Calculated properties

Compound & Symmetry & experiment & Functional & Resistivity at 300 K [μΩ cm] \\
\hline
B2 AlRu & - & resistivity = 14.3 μΩ cm (polycrystal, 300 K, van der Pauw) & r2SCAN & 6.8 \\
ordered W$_{0.5}$Mo$_{0.5}$Si & #44 & - & PBEsol & 15.1 \\
Zn$_3$Pt$_2$NiY$_3$ & #189 & - & r2SCAN & 45.0 \\
SrCaNi2In4 & Amm2 & - & r2SCAN & 20.0 \\
MoTi$_2$In & #123 & - & r2SCAN & 37.2 \\
Y$_2$SrSe$_3$ & #164 & - & r2SCAN & 74.0 \\
ZrSc$_3$ & #221 & - & PBEsol & 81.9 \\
L10 ZnPt & #123 & - & r2SCAN & 3.1 \\